First-principles data

Q: What does DFT-PBEsol give for Au3Cu [I4/mmm] (+1.2% biaxial strain in the (100) plane)?
A: The minimum optical phonon frequency ω_min at the Γ point (imaginary modes negative) is 79.20 cm^-1.

Q: What does PET-OMAD-S (machine-learned potential) give for a neutral W vacancy in Nb6WRh [Pm-3] (32-atom cell, from the pure elements)?
A: The defect formation energy is 2.41 eV.

Q: What does DFT (r2SCAN) give for Cd2EuP2 [P-3m1, No. 164]?
A: The enthalpy of formation is -0.76 eV per atom.

Task: estimate the DFT (r2SCAN) result for Sn4ZnRh3Sr2 [P-4m2, No. 115].
Answer: absorption cross section per unit volume of a small sphere in water from 400 to 700 nm 30 μm²/μm³ and absorption cross section per unit volume of a small sphere in water from 700 to 1350 nm 6.3 μm²/μm³

Task: estimate the r2SCAN+U result for PuNpK2Br8 [P-1, No. 2].
Answer: distance to the convex hull 61 meV atom⁻¹ and mass density 4.22 g cm⁻³

Q: What does DFT-PBEsol give for Co2MnTi [P4/mmm, No. 123]?
A: The volume is 11.9 Å³ per atom.

Task: estimate the r2SCAN+rVV10 result for ErNaCl4 [P2/c, No. 13] (temperature: 300 K).
Answer: third-order force as a percentage of the second-order force for classical thermal displacements 26, percentage contribution of four-phonon processes to the scattering of heat-carrying phonons 18 and percent of lattice heat conduction due to interband phonon tunneling 19

Task: estimate the r2SCAN+rVV10 result for ilmenite NiTiO3 [R-3] (+4.5% uniaxial strain along [1-100]) (remark: not the ground state).
Answer: highest spin magnetic moment among all atomic sites 1.655 μB, E(ε) − E(0) 14.78 meV atom⁻¹ and uniaxial normal stress (compression negative) 10.63 GPa
In experiments on unstrained NiTiO3 (R-3), the ordered moment is 2.25 μB (powder, for Ni, neutron diffraction).

Q: What does DFT (r2SCAN) give for Ca2Au6Si3 [P-62m]?
A: The absorption cross section per unit volume of a small sphere in water from 400 to 700 nm is 24 μm²/μm³ and the absorption cross section per unit volume of a small sphere in water from 700 to 1350 nm is 4.6 μm²/μm³.

Task: estimate the DFT (r2SCAN) result for Ga2Au2Ba [P4/nmm, No. 129].
Answer: minimum Au–Ga interatomic distance 2.65 Å and minimum Ba–Ga interatomic distance 3.49 Å

Q: What does hybrid DFT (HSE06) give for the Zn2HgMg2Se5 (001) surface [I-4m2, No. 119] (outermost layer a half-occupied layer of Hg, subsurface Se, from the bulk band edges)?
A: The CBM depth below vacuum is 3.93 eV.

Q: What does DFT (r2SCAN) give for Au2CuPd3 [Cmmm, No. 65]?
A: The L* value is 81, the a* value is 1, the CIE 1976 b* coordinate is 7 and the chroma (C*_ab) is 7.

Q: What does hybrid DFT (HSE06) give for the GaZn2Au (110) surface [P4/mmm, No. 123] (4.9 Å thick layer) (remark: doubtful)?
A: The work function φ is 4.37 eV.

Task: estimate the DFT (r2SCAN) result for La2Sc3 [R-3m].
Answer: magnetic moment 0.00 μB/atom

Q: What does DFT-PBEsol give for Hg2Mg2Te3Se [Cm, No. 8]?
A: The volume is 32.0 Å³ per atom.

Task: estimate the r2SCAN+rVV10 result for Bi6AgIr [C2/m, No. 12].
Answer: Bi 6p PDOS per atom integrated over occupied states 3.2 and bismuth 6p band centre (filled states only, Fermi level at zero) -2.87 eV

Task: estimate the r2SCAN+rVV10 and r2SCAN result for SbAsO4 [P21/m, No. 11].
Answer: mean LO phonon frequency ω_LO 54 meV

Task: estimate the r2SCAN+rVV10 with HSE06 band edges result for nickel monosilicide (001) (Pnma) on germanium dioxide (10-10) (P3121) (remark: this method failed a lab check: a barrier's change between two metals on one substrate).
Answer: φ_Bn 1.56 eV and φ_Bp 3.88 eV

Q: What does DFT (r2SCAN) give for Ga4HgAs4S [R3m, No. 160]?
A: The specific heat c_v at 298 K is 0.286 J/g·K.

Q: What does r2SCAN+rVV10 give for Pb3CsCl7 [C2/m, No. 12]?
A: The volume is 29.8 Å³ per atom.

Task: estimate the r2SCAN+rVV10 shifted to the HSE06 gap result for strontium hexafluoroaurate [P-4m2, No. 115].
Answer: long-wavelength refractive index 1.70, optical permittivity ε_opt 2.88, refractive index n (λ = 589 nm) 1.74, birefringence Δn at long wavelengths 0.010, birefringence at 589 nm 0.009 and V-number 23

Q: What does r2SCAN with HSE06 band edges give for interstitial H in ordered chalcopyrite zinc tin phosphide (Δμ at the growth limit of lowest defect ΔH_f)?
A: The E_form (E_F at midgap) is 1.60 eV.

Task: estimate the hybrid DFT (HSE06) result for HfZrMoSi2 [Cmmm].
Answer: enthalpy of formation -0.87 eV per atom

Task: estimate the DFT (r2SCAN) result for Cu3TeS2 [Imm2, No. 44].
Answer: magnetic moment 0.00 μB/atom